Computed values

r²SCAN with HSE06 band edges run on stannite GaZn2CuSe4, point defect V_Zn (remark: further charges may be stable) finished: charge-state transition level (-1/-2) referenced to the VBM = 0.40 eV, charge-state transition level (-1/-2) under the CBM = 1.40 eV
r²SCAN+rVV10 run on Mo3KTe3 [No. 176] finished: interband contribution to ε2 at 3 eV = 14, interband contribution to ε2 at 5 eV = 11
HSE06+SOC run on Y4C3 [No. 220] finished: thermoelectric power of the undoped crystal at 600 K with density-of-states scattering = 321 μV K⁻¹, thermoelectric power of the undoped crystal at 900 K with density-of-states scattering = 293 μV K⁻¹
r²SCAN+U and HSE06 run on AlW2MoO8 [P2/c] finished: εs = 18.2
DFT-r2SCAN run on Zn11PtHf [No. 12] finished: maximum hafnium nuclear quadrupole resonance (NQR) frequency = 57.6 MHz
RPBE run on rock-salt yttrium monosulfide finished: bulk elastic modulus = 88 GPa [lab value: bulk modulus = 96.9 GPa (single crystal, sound velocity at 30 MHz)]
r²SCAN+rVV10 run on UOSeI [No. 160] finished: energy above the convex hull = 97 meV/atom, atomization energy per atom = 5.21 eV/atom, D_calc = 8.01 g/cm3, energy of formation including the spin-orbit interaction = -1.982 eV/atom
DFT-r2SCAN run on B4TeO8 [No. 15] finished: modulus of rigidity = 110 GPa, Young's modulus = 260 GPa, lateral contraction ratio ν = 0.19, D_calc = 4.41 g/cm3, hydrostatic bulk modulus = 135 GPa, universal anisotropy = 0.35
HSE06+D3 run on Ga2Te2BrI [Cm] finished: minimum optical phonon frequency ω_min at the Γ point (imaginary modes negative) = 29.91 cm^-1
r²SCAN+rVV10 and r²SCAN run on Mo2WTe6 [No. 187] finished: strongest IR peak position = 238 cm^-1, highest infrared intensity among the vibrational modes = 545 km/mol, total infrared absorption intensity = 702 km/mol, ωLO,max = 293 cm^-1
DFT-r2SCAN run on GaRh3La4 [No. 25] finished: E_f = -0.74 eV/atom
DFT-r2SCAN run on IrNi [No. 166], 193Ir Mössbauer spectrum finished: δIS (Ir, rel. to Ir metal) = 0.46 mm/s
r²SCAN+U run on PdCoSr2O6 [No. 2] finished: largest spin magnetic moment in an atom-centered sphere = 2.79 μB
r²SCAN+rVV10 run on silver triflate [No. 148] finished: energy above the convex hull = 127 meV/atom, atomization energy per atom = 4.15 eV/atom, D_calc = 3.43 g/cm3
DFT-r2SCAN run on Co2N [Cmmm] finished: D_calc = 7.81 g/cm3 [lab value: Co2N (Pnnm): density = 7.66 g/cm³ (X-ray density)]
DFT-r2SCAN run on PbAgK2F6 [No. 14] finished: E_f = -2.36 eV/atom
r²SCAN+rVV10 run on VBaSe3 [No. 11] finished: zz component of the Ba electric-field-gradient tensor in its principal axis system = 4.65 ×10²¹ V/m², EFG asymmetry parameter η at the Ba site = 0.09, absolute value of eQV_zz/h at the barium nucleus = 26.5 MHz, maximum barium nuclear quadrupole resonance (NQR) frequency = 13.3 MHz, zz component of the V electric-field-gradient tensor in its principal axis system = 7.85 ×10²¹ V/m², EFG asymmetry parameter η at the V site = 0.00
DFT-r2SCAN run on Mn2CoIr9 [P4/mmm] finished: atomic volume = 13.8 Å³ per atom
DFT-r2SCAN run on Pd3MgSc2 [No. 164] finished: zz component of the Mg electric-field-gradient tensor in its principal axis system = -0.01 ×10²¹ V/m²
DFT-r2SCAN run on GaSr [No. 2] finished: reflectivity (450 nm) = 49 %, reflectivity (550 nm) = 53 %, reflectivity (633 nm) = 52 %, reflectivity (650 nm) = 52 %
DFT-r2SCAN run on Cu2MgSiS4 [No. 121], +2.25% (001) biaxial strain finished: εs = 8.5
r²SCAN+rVV10 run on amorphous hafnium bismuth barium tellurium oxide (Te/(Hf+Bi+Ba+Te) = 0.21, Bi/(Hf+Bi+Ba+Te) = 0.14, Ba/(Hf+Bi+Ba+Te) = 0.06) (remark: a learned potential made the glass) finished: material density = 7.717 g/cm3, Young's modulus = 86.642 GPa, average coordination number of the cations = 5.771, mean bond length ⟨d⟩ = 2.159 Å, ΔEf = -2.833 eV/atom
PET-OMat-S (machine-learned potential) run on SnPbCl4 [P-1] finished: atomic volume = 30.8 Å³ per atom
DFT-r2SCAN run on Ag5Au [No. 189] finished: atomic volume = 17.4 Å³ per atom
r²SCAN+SOC run on SnIn2Te [No. 122] (remark: The undoped crystal's own electrons and holes change the coefficient by 10 μV/K or more up to 10¹⁹ per cm³ at 300 K, up to 10¹⁹ at 600 K and up to 10²⁰ at 900 K, and the second set's often at heavier doping and lower temperature too. Those values, of which some even have their sign reversed, hang on the gap, and on giving electrons and holes the same relaxation time. r2SCAN usually makes a gap too narrow. HSE06 gives these bands a gap of 0.19 eV) finished: undoped Seebeck coefficient at 300 K = -67 μV K⁻¹, undoped Seebeck coefficient at 600 K = -68 μV K⁻¹, undoped Seebeck coefficient at 900 K = -75 μV K⁻¹
r²SCAN+rVV10 run on PuLiRb2Br6 [No. 14] finished: energy above the convex hull = 25 meV/atom, atomization energy per atom = 3.53 eV/atom, D_calc = 4.58 g/cm3, energy of formation including the spin-orbit interaction = -1.931 eV/atom
DFT-r2SCAN run on MnCr3Zr2 (1 1 0) surface [No. 12], terminated by half a layer of Cr over Zr finished: E_vac − EF = 3.18 eV
DFT (LDA) run on CoNiS2 [No. 115] finished: E_f = -0.57 eV/atom
DFT-HSE06 run on YSi3N5 [No. 19], point defect Si_i finished: charge-state transition level (+4/+2) referenced to the VBM = 1.91 eV, charge-state transition level (+4/+2) under the CBM = 3.23 eV, charge-state transition level (+2/+1) referenced to the VBM = 2.49 eV, charge-state transition level (+2/+1) under the CBM = 2.66 eV, charge-state transition level (+1/0) referenced to the VBM = 3.14 eV, charge-state transition level (+1/0) under the CBM = 2.01 eV
DFT-r2SCAN run on V6CrNi [Cmmm] finished: average Bader charge of V = 0.31 e, average Bader charge of Cr = -0.55 e, average Bader charge of Ni = -1.30 e
DFT-r2SCAN run on Al3PdSc [No. 62] (remark: metallic, and in good metals electrons carry most of the heat) finished: ratio of bulk modulus to shear modulus = 2.23, longitudinal wave speed cL = 6.17 km/s, transverse wave speed cT = 3.27 km/s, average sound speed v_avg = 3.65 km/s, Debye temperature = 418 K, κ_min = 1.0 W/(m K)
r²SCAN+rVV10 run on AuFrSiS3 [No. 12] finished: me* along b = 0.25 m0, c-axis electron effective mass = 0.56 m0, conduction-band effective mass along the bc-plane normal = 4.9 m0